First-principles data

aluminum selenide (space group Cc), antisite aluminum on the selenium sublattice, Wyckoff position 4a (0.15, 0.25, 0.89) | r2SCAN+rVV10 with HSE06 band edges (remark: further charges may be stable) | number of unpaired electrons in the +3 charge state 0.00 | number of unpaired electrons in the +2 charge state 1 | number of unpaired electrons in the +1 charge state 0.00 | number of unpaired electrons in the 0 charge state 1 | number of unpaired electrons in the -1 charge state 0.00
BaPdS2 (space group Cmcm), conduction electrons | r2SCAN + spin-orbit coupling (remark: The undoped crystal's own electrons and holes change the coefficient by 10 μV/K or more up to 10¹⁹ per cm³ at 600 K and up to 10²⁰ at 900 K, and the second set's often at heavier doping and lower temperature too. Those values hang on the gap, and on giving electrons and holes the same relaxation time. r2SCAN usually makes a gap too narrow. HSE06 gives these bands a gap of 1.19 eV) | highest power factor normalised by the relaxation time at 300 K 19 ×10¹⁰ W/(m K² s) | highest power factor normalised by the relaxation time at 600 K 42 ×10¹⁰ W/(m K² s) | highest power factor normalised by the relaxation time at 900 K 59 ×10¹⁰ W/(m K² s)
Li4RaN2 (space group I41/amd) | r2SCAN | average atomic basin volume of lithium from Bader analysis 3.7 Å3 | average atomic basin volume of radium from Bader analysis 33.0 Å3 | average atomic basin volume of nitrogen from Bader analysis 30.1 Å3
BaCa3Te4 (space group P4/mmm) | r2SCAN | enthalpy of formation -1.92 eV per atom
RuBeSi(111) surface (space group Fdd2) | r2SCAN (remark: may be polar) | surface energy 2.63 J m⁻²
KAg2Hg2F7 (space group Imm2) | r2SCAN | energy separation between the two highest valence bands 0.00 eV
KAg2AsCl6 (space group R3), same cell size and shape as KAg2SbCl6 | r2SCAN (remark: doubtful: it relaxed to a cell whose proportions differ from the given one's by over 8%) | harmonic mean of the directional hole effective masses 3.194 m0
tetragonal WB(112)/tetragonal Sr2TiO4(001) | r2SCAN+rVV10 (remark: this method failed a lab check: work of separation) | work of separation per unit area 1.22 J m⁻²
MnSn2F6 (space group C2/c) | r2SCAN+U+rVV10 | magnetic moment on the manganese atom 4.17 μB
Ga3O3(PO4) (space group R3m) | r2SCAN (remark: signs depend on the cell's orientation) | second-harmonic generation coefficient d33 0.28 pm/V | second-harmonic generation coefficient d31 -0.25 pm/V | second-harmonic generation coefficient d22 -0.14 pm/V
PtPd6Ag (space group Fm-3m) | GAM | calculated bandgap energy 0.00 eV
Li2GeAs2 (space group P21/c) | r2SCAN shifted to the HSE06 gap | calculated absorption onset relative to the band gap 0.36 eV | direct absorption onset at α = 10 μm⁻¹ 2.02 eV | direct optical absorption coefficient α at λ = 589 nm 12 per μm | photovoltaic efficiency limit of a 0.5 μm film from direct optical transitions 21.5 %
Ni2Au3Zn4 (space group C2/m) | r2SCAN | minimum Au–Zn interatomic distance 2.59 angstrom | minimum Ni–Zn interatomic distance 2.60 angstrom
AgAu2Bi (space group P4/mmm) | r2SCAN | λ at the reflectance dip 500 nm | R_min at the reflectivity dip 57 %
Fe8N (space group I4/mmm) | r2SCAN | largest phonon frequency in the Brillouin zone 743 cm⁻¹ | mean phonon frequency 260 cm⁻¹ | θD (from mean phonon frequency) 498 K | largest phonon band gap 170 cm⁻¹ | E_ZPE 48.3 meV/atom | specific isochoric heat capacity cv at T = 298 K 0.422 J/g·K
BeAlRhSe4 (space group Imma) | r2SCAN | net magnetic moment μ 0.00 μB/atom
Sr2Cu2O5 (space group Pbam) | r2SCAN | unit-cell parameter a 5.478 angstrom | lattice constant b 10.88 angstrom | cell length c 3.703 angstrom | ρ 5.750 g/cm3 | nearest-neighbor distance averaged over all atoms 2.022 angstrom | minimum first-shell distance around Cu 1.839 angstrom [measured: a = 5.424, b = 10.837, c = 3.731 Å (powder X-ray diffraction, on the paper's own axes)]
BaYBS4 (space group P21/m) | r2SCAN | hull distance 35 meV/atom | cohesive energy (E_coh) 5.24 eV per atom | ρ 3.90 g/cm3
Ti3WCo2 (space group P4/mmm) | r2SCAN | unscreened plasma frequency 4.58 eV | vF,rms 4.03 ×10⁵ m/s | product of resistivity and mean free path 9.92 ×10⁻¹⁶ Ω m² | smallest principal plasma frequency 3.59 eV | largest intraband plasma frequency 5.00 eV | ρλ product along the best axis 8.46 ×10⁻¹⁶ Ω m²
Ir4SiP (space group P4/mmm) | r2SCAN | volume 14.5 Å^3/atom
Cs2Cd(SeO3)2 (space group R-3m) | r2SCAN | wavenumber of the highest-lying longitudinal polar phonon 801 cm⁻¹
C11H11ClN2O4 (space group P21) | r2SCAN+rVV10 | electron density-of-states effective mass 5.7 m0 | effective density of states in the conduction band at 300 K 3.4e+20 cm⁻³ | ΔE to next CB 0.07 eV | effective hole mass 4.6 m0 | hole DOS mass mdh 11 m0 | NV (300 K) 9e+20 cm⁻³
Nb3Si2(101) surface (space group P4/mbm), 7.7 Å thick film | r2SCAN | surface energy 2.59 J m⁻²
Ba6IrPd2Au (space group R3) | r2SCAN | electronic density of states N(EF) with SO coupling 0.59 per eV per atom
Sr2CoHfO6 (space group Fm-3m) | r2SCAN+U | electron density-of-states effective mass 3.1 m0 | effective density of states in the conduction band at 300 K 1.3e+20 cm⁻³ | gap to the next-higher conduction band in the same spin channel 0.29 eV | effective hole mass 2.0 m0 | hole DOS mass mdh 4.3 m0 | NV (300 K) 2.3e+20 cm⁻³
SrCoO6Cl (space group P312) | LDA+U | harmonic mean of the directional hole effective masses 2.619 m0 | G_VRH 64.91 GPa | E_VRH 168.1 GPa | C11 282.8 GPa | C12 118.6 GPa
In2Ga2Te3S (space group Cm) | PBEsol (remark: doubtful: the cells may differ in a second way, such as a distortion that only some of them made, so their differences needn't come from the stated change) | volume 27.1 Å^3/atom
KYGeCl6 (space group P-31c) | r2SCAN+rVV10 | bandgap pressure coefficient αP -64.9 meV/GPa | calculated volumetric deformation potential of the energy gap 1.06 eV | calculated logarithmic volume derivative of the minimum direct bandgap 1.00 eV | bulk modulus B 16.3 GPa
CN (space group Pnnm), +0.5% [010] uniaxial strain | optB88-vdW | energy difference ΔE with respect to the unstrained lattice 0.184 meV/atom | uniaxial stress (+ tensile, − compressive) 2.216 GPa
Cs2SrCaCl6 (space group Fm-3m) | PET-MAD-S 1.6 (machine-learned potential) | G_VRH 12.42 GPa | E_VRH 31.89 GPa | C11 55.86 GPa | C12 8.91 GPa | C44 7.88 GPa | Voigt-Reuss-Hill Poisson ratio ν_VRH 0.284
NbPdSi(110) surface (space group Pnma), 4.9 Å thick film | r2SCAN | surface energy 2.24 J m⁻²
Hg2ZnSe3 (space group P3m1) | HSEsol | calculated smallest direct gap 0.336 eV